DFT results

formula, space group, system, lab value, theory, remark, result
MnGeO, P1, -, -, r²SCAN, has imaginary modes, most negative vibrational frequency of the lattice -42 1/cm; largest phonon frequency in the Brillouin zone 509 1/cm
ScGa3N4, Cm, -, -, G0W0 with spin-orbit coupling, -, calculated band gap 3.50 eV
SnZnSe2, P4/mmm, -, -, PET-OMAD-S (machine-learned potential), without LO-TO splitting, highest Γ-point phonon frequency 149 1/cm
BiTeSeCl4, P-1, -, -, rev-vdW-DF2, -, volume per atom 31.1 Å³/atom
SrCaZn, P4/nmm, -, -, r²SCAN, -, modulus of elasticity in shear 14.1 GPa; Young's modulus 35.0 GPa; Poisson ratio 0.24; ρ 3.17 g/cm^3; bulk modulus −V(∂P/∂V) 22.2 GPa; universal anisotropy factor A_U 0.18
Ta4Nb3Ti, P4/mmm, -, -, PBEsol, -, electronic DOS in a window of about ±0.2 eV centered on the Fermi energy 1.588 states/eV per atom; shear modulus (VRH average) 46.96 GPa; VRH-averaged elastic modulus E 129.8 GPa; elastic constant C11 252.5 GPa; elastic constant C12 149.8 GPa; elastic constant C13 151.0 GPa
Cs3MoF6, Fm-3m, -, -, r2SCAN+U, -, heat of formation -2.97 eV/atom
K2NbSbO6, Fm-3m, -, -, r²SCAN, -, "wavenumber of the lowest-lying optical phonon at the Brillouin zone centre (negative if imaginary) 156.5 1/cm; lattice thermal conductivity (κ_xx + κ_yy + κ_zz)/3 at 300 K 19.77 W/m-K; isotopically pure lattice thermal conductivity κ_pure at 300 K, averaged over x, y and z 20.00 W/m-K"
Nb2WSi2, P4/mbm, -, -, r²SCAN, -, bulk modulus B_0 226 GPa
AlB2-type YSi2, -, -, volume 17.71 Å³/atom (diffraction), PET-OMAD-S (machine-learned potential), -, volume per atom 18.6 Å³/atom
ZnGaAsS, R3m, Mg at the Ga position, -, r2SCAN with HSE06 band edges, -, (0/-1) CTL above the VBM 0.04 eV; (0/-1) CTL below the CBM 1.87 eV
Ce3Al, P63/mmc, -, -, r²SCAN, -, reflectance at a wavelength of 450 nm 60 %; reflectance at a wavelength of 550 nm 62 %; reflectance at a wavelength of 633 nm 64 %; reflectance at a wavelength of 650 nm 64 %